{"compound": "tetragonal silver magnesium indium sulfide AgMg2InS4", "space_group": "I-42m", "system": "Ce dopant on an Ag site", "method": "r²SCAN with HSE06 band edges", "remark": "further charges may be stable", "zero-phonon line energy E_ZPL for capture of a hole by the defect with charge +1 [eV]": 2.18, "lattice reorganization energy λ (h⁺ capture, initial q = +1) [eV]": 0.24, "mean phonon energy ħω for hole capture at q = +1 [meV]": 34, "Huang–Rhys factor (lower bound) for hole capture in the +1 charge state": 7.0, "ΔE_b (classical, nonradiative hole capture, q = +1) [eV]": 3.95, "free-to-bound emission peak (radiative hole capture, initial q = +1) [eV]": 1.94}
{"compound": "CsB₃H₈", "space_group": "Cmcm, No. 63", "method": "HSE06", "high-frequency dielectric constant ε_∞": 2.47, "real part of the refractive index": 1.57, "n_max − n_min": 0.048, "reflectivity below the band gap": 0.049, "electronic part of the polarisability (α_el) [Å³ per formula unit]": 11.0}
{"compound": "PdCu2Sn2", "space_group": "P-6m2", "method": "LDA", "mean atomic volume [Å^3/atom]": 17}
{"compound": "amorphous Ge₁₇As₁₀Te₇₃", "method": "r²SCAN+rVV10", "remark": "a learned potential made the glass", "harmonic specific heat at 500 K [kJ/(kg K)]": 0.218, "harmonic specific heat at 600 K [kJ/(kg K)]": 0.219}
{"compound": "Zr2FePt9", "space_group": "P4/mmm", "method": "PBEsol", "remark": "not the ground state", "density of states within about 0.4 eV of the Fermi energy [states/eV per atom]": 0.627, "spin polarisation in the vicinity of the Fermi level [%]": -29.78, "maximum local spin moment [Bohr magnetons]": 3.467}
{"compound": "cubic Tm₂O₃(110) on a cubic InP(110) substrate", "method": "r²SCAN+rVV10 with HSE06 band edges", "remark": "4f levels left out", "ΔE_v (Tm₂O₃ relative to InP) [eV]": -2.02, "ΔE_c (Tm₂O₃ relative to InP) [eV]": 2.24}
{"compound": "ScBa₂TeO₆", "space_group": "Fm3̄m, No. 225", "method": "r2SCAN", "enthalpy of formation [eV per atom]": -2.7}
{"compound": "amorphous 52.2B₂O₃-21.7Li₂O-26.1SiO₂ (mol%)", "method": "r²SCAN+rVV10", "remark": "a learned potential made the glass", "longitudinal acoustic (LA) sound velocity v_LA [km s⁻¹]": 5.37, "transverse speed of sound [km s⁻¹]": 3.06}
{"compound": "zinc-blende AlAs", "system": "defect pair of a substitutional tellurium impurity at the arsenic site and an arsenic monovacancy (Te_As–V_As)", "method": "HSE06", "remark": "the host may rearrange around Te_As–v_As(-1); Te_As–v_As can rearrange into a lower defect", "(-/0) charge transition level above the VBM [eV]": 1.78, "(-/0) charge transition level below the CBM [eV]": 0.31}
{"compound": "RhNbP", "space_group": "P6̄2m, No. 189", "method": "r2SCAN", "ρλ figure of merit along the worst transport axis [×10⁻¹⁶ Ω m²]": 28.2}
{"compound": "B₂AsSb", "space_group": "P4̄m2, No. 115", "method": "PBEsol", "min. optical phonon freq. at Γ (imag. as negative) [cm-1]": 152.2, "average κ_L at 300 K [W/mK]": 286.7, "κ_L (⊥ c, 300 K) [W/mK]": 326.8, "κ_L along the c axis at 300 K [W/mK]": 206.6, "directionally averaged lattice thermal conductivity at 300 K without isotope scattering [W/mK]": 373.7}
{"compound": "IrY₃O₇", "space_group": "P2₁/m, No. 11", "method": "r2SCAN", "paramagnetic Curie–Weiss temperature [K]": -101}
{"compound": "L10 PtCo", "space_group": "P4/mmm, No. 123", "system": "under uniaxial strain of +2% in the [001] direction, other dimensions fixed", "method": "TM", "density of states within about 0.2 eV of the Fermi energy [states/eV per atom]": 0.846, "mean Fermi speed [10⁵ m/s]": 4.392, "spin polarisation in the vicinity of the Fermi level [%]": -55.34, "maximum local spin moment [Bohr magnetons]": 1.978, "strain energy per atom [meV/atom]": 4.917, "σ_uniaxial (tensile > 0) [GPa]": 6.236, "experiment": "PtCo (P4/mmm): ordered moment 1.7 μB (for Co, on a powder)"}
{"compound": "PtIrW₂", "space_group": "P4/mmm, No. 123", "method": "PBEsol", "electrical resistivity at 300 K [μΩ·cm]": 17}
{"compound": "PtSn₂VSe₈", "space_group": "P3m1, No. 156", "system": "[0001] axis strained uniaxially by +0.8%", "method": "rVV10", "density of states within about 0.4 eV of the Fermi energy [states/eV per atom]": 0.378, "spin polarisation in the vicinity of the Fermi level [%]": 57.11, "maximum local spin moment [Bohr magnetons]": 1.522}
{"compound": "Co₉Mn₂Hf", "space_group": "R3̄m, No. 166", "method": "r2SCAN", "μ_0M [T]": 1.74, "spin polarisation at the Fermi level [%]": -67}